Q: What does r²SCAN give for Sc9In2Al (P4/mmm)?
A: The on-site magnetic moment m_In is -0.07 μB and the on-site magnetic moment m_Al is -0.06 μB.

Task: estimate the r²SCAN result for Fe2CoPt5 (Pbam).
Answer: on-site magnetic moment m_Fe 3.47 μB and on-site magnetic moment m_Co 2.14 μB

Task: estimate the r2SCAN+U result for CuMg14MnO16 (Pmmm).
Answer: on-site magnetic moment m_Cu -0.47 μB and on-site magnetic moment m_Mn 3.95 μB

Q: What does r²SCAN give for Ce3NiPt2Pb2Sn (Amm2)?
A: The on-site magnetic moment m_Ni is 0.04 μB.

Task: estimate the r2SCAN+U result for Tl2CdUBr8 (P2/m).
Answer: on-site magnetic moment m_U 1.97 μB

Task: estimate the r²SCAN result for NiIr3 (I4/mmm).
Answer: on-site magnetic moment m_Ni 0.73 μB

Task: estimate the r2SCAN+U result for BaPuTi2O6 (Pmmm).
Answer: on-site magnetic moment m_Ti 0.33 μB

Q: What does r²SCAN give for Co2TiSi (Fm-3m)?
A: The on-site magnetic moment m_Co is 1.17 μB and the on-site magnetic moment m_Ti is -0.13 μB.

Q: What does r2SCAN+rVV10 give for Li2PaSnCl8 (P-1)?
A: The on-site magnetic moment m_Pa is 0.92 μB.

Task: estimate the r²SCAN result for Ni6PtCu2 (C2/m).
Answer: on-site magnetic moment m_Pt 0.25 μB

Task: estimate the r²SCAN result for HfNbRu2 (Fm-3m).
Answer: on-site magnetic moment m_Ru 0.17 μB

Q: What does r2SCAN+U give for Cr2P5O16 (P2/c)?
A: The on-site magnetic moment m_Cr is 2.12 μB.

Task: estimate the r²SCAN result for FeCoB (Pnma).
Answer: on-site magnetic moment m_Fe 2.72 μB, on-site magnetic moment m_Co 1.07 μB and on-site magnetic moment m_B -0.14 μB

Q: What does r²SCAN give for americium monosulfide (AmS) (Fm-3m)?
A: The on-site magnetic moment m_Am is 6.38 μB and the on-site magnetic moment m_S is -0.07 μB.

Q: What does r2SCAN+U give for Ce2NpO6 (P-3m1)?
A: The on-site magnetic moment m_Ce is 0.03 μB and the on-site magnetic moment m_Np is 2.65 μB.

Q: What does r²SCAN give for HfZrTi (P-6m2)?
A: The on-site magnetic moment m_Hf is -0.06 μB, the on-site magnetic moment m_Zr is -0.11 μB and the on-site magnetic moment m_Ti is 0.34 μB.

Q: What does r²SCAN give for Ti4Fe3Co (Pmmm)?
A: The on-site magnetic moment m_Co is 1.26 μB.

Q: What does r2SCAN+U+rVV10 give for NaPuVBr6 (P-31c)?
A: The on-site magnetic moment m_Pu is 4.82 μB and the on-site magnetic moment m_V is 2.58 μB.

In experiments on GdCrO4 (I41/amd), the ordered moment is 6.8 μB (for Gd, 2 K, neutron powder diffraction) and the ordered moment is 1 μB (for Cr, 2 K, neutron powder diffraction).
Task: estimate the r2SCAN+U result for GdCrO4 (I4122).
Answer: on-site magnetic moment m_Gd 6.89 μB and on-site magnetic moment m_Cr 0.80 μB

Task: estimate the r²SCAN result for AgCu2F8 (I222).
Answer: on-site magnetic moment m_Ag 0.54 μB

Task: estimate the r²SCAN result for Y3Sc (P63/mmc).
Answer: on-site magnetic moment m_Y 0.37 μB and on-site magnetic moment m_Sc 0.56 μB

Q: What does r2SCAN+rVV10 give for C20H28CuNa2O26 (C2/m)?
A: The on-site magnetic moment m_Cu is 0.77 μB.

Task: estimate the r2SCAN+U result for RbScPuCl6 (P-31c).
Answer: on-site magnetic moment m_Sc 0.16 μB and on-site magnetic moment m_Pu 5.32 μB

Q: What does r²SCAN give for Ni5Rh2Pd2 (P-1)?
A: The on-site magnetic moment m_Rh is 0.89 μB and the on-site magnetic moment m_Pd is 0.34 μB.